Ti<sub>6</sub>PdCd (space group Pm-3)
functional: PET-MAD-S 1.6 (machine-learned potential)
E<sub>f</sub>: -0.17 eV per atom

orthoferrite SmFeO<sub>3</sub>
functional: r2SCAN+U
E<sub>f</sub>: -2.84 eV per atom
experiment: formation enthalpy -1367 kJ/mol, or -2.834 eV/atom (compiled experimental thermochemistry)

Ba<sub>2</sub>Pt<sub>3</sub>AgGa<sub>4</sub> (space group P-4m2)
functional: DFT (r2SCAN)
E<sub>f</sub>: -0.74 eV per atom

Ag<sub>4</sub>ZrS<sub>4</sub> (space group I-42m)
functional: DFT (r2SCAN)
E<sub>f</sub>: -0.63 eV per atom

VWTi<sub>2</sub>C<sub>4</sub> (space group R-3m)
functional: OFR2
E<sub>f</sub>: -0.70 eV per atom

La<sub>6</sub>Ru<sub>3</sub>Bi (space group P2<sub>1</sub>/m)
functional: DFT (r2SCAN)
E<sub>f</sub>: -0.45 eV per atom

W<sub>3</sub>PN<sub>2</sub> (space group P-62c)
functional: SevenNet-l3i5 (machine-learned potential)
E<sub>f</sub>: -0.06 eV per atom

Mn3FeCr8O16 (space group Cm)
functional: r2SCAN+U
E<sub>f</sub>: -2.29 eV per atom